Calculated properties

[r²SCAN] Mn₂Au₈Zn (C2/m): cell volume per atom = 16.8 Å³/atom
[PET-OMat-S (machine-learned potential)] InAlPAs (R3m): cell volume per atom = 24.9 Å³/atom
[LDA] Mg4SSe3 (Pm-3m), -0.5% uniaxial strain along [001]: cell volume per atom = 18.9 Å³/atom
[r2SCAN+SOC] InAu2Sb (Pm), +1.5% uniaxial strain along [010]: cell volume per atom = 21.9 Å³/atom
[r²SCAN] K₂Mg(SeO₃)₂ (R-3m): cell volume per atom = 14.8 Å³/atom
[PBEsol] Pd₂CuAl (Cmmm): cell volume per atom = 13.4 Å³/atom
[r2SCAN+rVV10] In₂GeCl₆ (P-3m1): cell volume per atom = 25.1 Å³/atom
[r²SCAN] phenakite-type Li₂BeF₄: cell volume per atom = 10.7 Å³/atom; vs expt.: volume 10.82 Å³/atom (diffraction)
[r²SCAN] Mg₄VO₅ (C2/m): cell volume per atom = 9.4 Å³/atom
[r2SCAN+rVV10] Pa₂GeO₆ (P-1): cell volume per atom = 14.0 Å³/atom
[r2SCAN+rVV10] NbCoAs₂ (P6₃/mmc): cell volume per atom = 15.4 Å³/atom
[rVV10] TiNb2WSe8 (Pmm2): cell volume per atom = 22.6 Å³/atom
[r²SCAN] ZrTiIr (I4mm): cell volume per atom = 17.3 Å³/atom
[r²SCAN] La₅InSe₄ (I4/m), under uniaxial strain of +2% in the [110] direction: cell volume per atom = 30.2 Å³/atom
[r²SCAN] InSc₄N₅ (I4/m), ε_biax = +0.75% in the (001) plane: cell volume per atom = 11.8 Å³/atom
[PBEsol] Mg₂Si₂P₃As (C2): cell volume per atom = 21.3 Å³/atom
[r2SCAN+SOC] orthorhombic perovskite CaTiO₃: cell volume per atom = 11.1 Å³/atom; vs expt.: volume 11.17 Å³/atom (298 K, diffraction)
[r²SCAN] EuNiAs₂ (Cmcm): cell volume per atom = 19.2 Å³/atom
[PBEsol] ZnZrIrNi (F-43m): cell volume per atom = 14.7 Å³/atom
[PBEsol] VMn₃Ga₂C₂ (P3m1): cell volume per atom = 10.9 Å³/atom
[r²SCAN] Ca₂YGa₆ (P6/mmm): cell volume per atom = 22.1 Å³/atom
[PBEsol] RbHf₃N₄ (R3m): cell volume per atom = 13.6 Å³/atom
[HSE06] YbFCl (P4/nmm), external pressure of 3 GPa (remark: doubtful: two programs disagree under PBEsol): cell volume per atom = 15.4 Å³/atom
[HSE06] huntite-type YGa3(BO3)4 (R32): cell volume per atom = 9.6 Å³/atom